Task: estimate the r2SCAN result for SrCe2O4 (P63/mmc).
Answer: E_form -3.39 eV per atom

Q: What does r2SCAN give for CuPt2RhO6 (Cmmm)?
A: The phonon contribution to the Helmholtz free energy (T = 50 K) is 70 meV/atom, the phonon contribution to the Helmholtz free energy (T = 100 K) is 69 meV/atom, the phonon contribution to the Helmholtz free energy (T = 200 K) is 60 meV/atom, the phonon contribution to the Helmholtz free energy (T = 298 K) is 44 meV/atom, the phonon contribution to the Helmholtz free energy (T = 600 K) is -40 meV/atom and the phonon contribution to the Helmholtz free energy (T = 1000 K) is -206 meV/atom.

Task: estimate the r2SCAN result for Va_Ga (q = 0) (site 4 of 6) in Ga₈N₇P (Cm, no. 8) (32-atom supercell).
Answer: mean outward NN displacement Δr around the defect -0.655 Å and maximum host-atom displacement 1.952 Å

Q: What does r2SCAN give for Sr₁₁Lu₂₄HgO₄₈ (Imm2, no. 44)?
A: The calculated density is 8.63 g/cm3, the energy relative to competing phases is 46 meV/atom and the E_coh per atom is 6.63 eV per atom.

Task: estimate the PBEsol result for RhAg (P-3m1, no. 164).
Answer: atomic volume 15.0 Å3/atom

Q: What does HSE06 + SOC give for conduction electrons in InAl₃As₄ (P-43m, no. 215)?
A: The Seebeck coefficient S at T = 900 K and doping concentration 1e+18 cm⁻³ is -648 μV K⁻¹, the Seebeck coefficient S at T = 900 K and doping concentration 1e+19 cm⁻³ is -451 μV K⁻¹, the Seebeck coefficient S at T = 900 K and doping concentration 1e+20 cm⁻³ is -261 μV K⁻¹ and the Seebeck coefficient S at T = 900 K and doping concentration 1e+21 cm⁻³ is -115 μV K⁻¹.

Task: estimate the PBEsol result for Hf₂CoPt (P2₁/m, no. 11).
Answer: atomic volume 16.8 Å3/atom

Q: What does r2SCAN + SOC give for Cs2AgAl3F12 (R-3m)?
A: The SOC-induced valence-band spin splitting is 0.00 meV, the k-linear spin-splitting coefficient of the valence band is 0.00 eV Å, the conduction-band spin splitting Δ_c is 0.00 meV and the spin-splitting parameter α of the conduction band is 0.00 eV Å.

Q: What does r2SCAN give for RuOsIr4Zn2Ga4Ge4 (Pnn2)?
A: The calculated density is 12.15 g/cm3, the energy relative to competing phases is 40 meV/atom and the E_coh per atom is 4.87 eV per atom.

Q: What does r2SCAN+rVV10 give for FrBCl₄ (Pmn2₁, no. 31)?
A: The francium electric field gradient (V_zz) is -11.5 ×10²¹ V/m², the Fr-site field-gradient asymmetry parameter is 0.00, the boron electric field gradient (V_zz) is 0.045 ×10²¹ V/m², the B-site field-gradient asymmetry parameter is 0.99, the B quadrupolar coupling constant C_Q (absolute value) is 0.044 MHz and the highest ν_NQR(B) is 0.025 MHz.

Q: What does r2SCAN+U give for InAlCrF₆ (C2, no. 5) (T = 300 K)?
A: The median v_g of heat-carrying phonons along the κ_max direction is 1.4 km s⁻¹ and the median lifetime of the phonons responsible for heat conduction along the easiest heat-flow direction is 0.68 ps.

Task: estimate the r2SCAN+U result for Ag₃Cr(PO₄)₂ (C2/m, no. 12) (remark: has imaginary modes; without LO-TO splitting).
Answer: maximum zone-center phonon frequency (no LO-TO splitting) 1118 cm-1

Task: estimate the r2SCAN with HSE06 band edges result for BiCu3S3 (P212121).
Answer: p-type doping limit above the VBM 0.06 eV and n-type pinning energy below the conduction band minimum 0.79 eV

Task: estimate the r2SCAN result for Cs₃NaBe₂H₈ (P-3m1, no. 164).
Answer: convex hull distance ΔE_hull 19 meV/atom, E_coh per atom 2.44 eV per atom and calculated density 3.10 g/cm3

Q: What does r2SCAN give for Ba₂MgAg₆Ga (R-3m, no. 166)?
A: The per-atom electron population of the occupied Ga(4p) states is 3.0 and the occupied Ga 4p band centre relative to E_F is -2.48 eV.

Q: What does r2SCAN+rVV10 give for Rb₂LaNpSe₄ (P2/m, no. 10)?
A: The nearest-neighbour Np–Se distance is 2.97 Å, the nearest-neighbour La–Se distance is 3.02 Å and the nearest-neighbour Rb–Se distance is 3.43 Å.

Q: What does rVV10 give for BN (boron nitride) (P-6m2, no. 187) (ε_[1-100] = -3%, uniaxial)?
A: The ΔE vs. the undeformed cell is 21.78 meV/atom and the longitudinal stress in uniaxial tension (+) or compression (−) is -25.89 GPa.

Task: estimate the r2SCAN+U+rVV10 result for RbK₂TiCl₆ (P1, no. 1).
Answer: convex hull distance ΔE_hull 52 meV/atom and calculated density 2.30 g/cm3

Q: What does r2SCAN give for Ba₅Ga₂Ge₇ (C2/m, no. 12)?
A: The E_form is -0.65 eV per atom.

Q: What does r2SCAN+rVV10 with HSE06 band edges give for Fm-3m ThN(100) on I-42m Cu2ZnGeSe4(001) (remark: this method failed a lab check: a barrier's change between two metals on one substrate)?
A: The E_c − E_F at the interface is 0.50 eV and the E_F − E_v at the interface is 0.30 eV.

Task: estimate the r2SCAN result for Ba₂La₂ZnW₂O₁₂ (R-3, no. 148).
Answer: root-mean-square displacement of barium along the c axis at 298 K 0.100 Å, u_rms of Ba perpendicular to c at 298 K 0.085 Å, root-mean-square displacement of lanthanum along the c axis at 298 K 0.078 Å, u_rms of La perpendicular to c at 298 K 0.078 Å, root-mean-square displacement of zinc along the c axis at 298 K 0.084 Å and u_rms of Zn perpendicular to c at 298 K 0.074 Å

Q: What does r2SCAN give for La₆Ru₂N (P2₁/c, no. 14)?
A: The plasma frequency ω_p is 1.83 eV, the √⟨v_F²⟩ is 2.17 ×10⁵ m/s, the resistivity–mean free path product (ρλ) is 34.6 ×10⁻¹⁶ Ω m², the minimum plasma frequency is 1.53 eV, the largest intraband plasma frequency is 2.27 eV and the electrical resistivity times electron mean free path (ρ·λ) for transport along the best axis is 24.4 ×10⁻¹⁶ Ω m².

Q: What does r2SCAN+rVV10 give for MoSi₂(001) (I4/mmm)/GeTe(100) (Fm-3m)?
A: The shortest interatomic distance across the interface is 2.44 Å and the interface dipole potential step ΔV is 0.19 eV.

Task: estimate the r2SCAN result for GeO₂ (germanium oxide) (I-4m2, no. 119).
Answer: main Raman peak position 436 cm-1, % of total integrated Raman intensity in the dominant peak 62, Raman scattering efficiency S of the strongest mode 170 ×10⁻⁹ per cm per sr, Raman efficiency summed over all modes 280 ×10⁻⁹ per cm per sr and average electronic dielectric constant 2.50
Experimentally, GeO2 (P42/mnm) has an electronic permittivity of 4.1 (in the basal plane).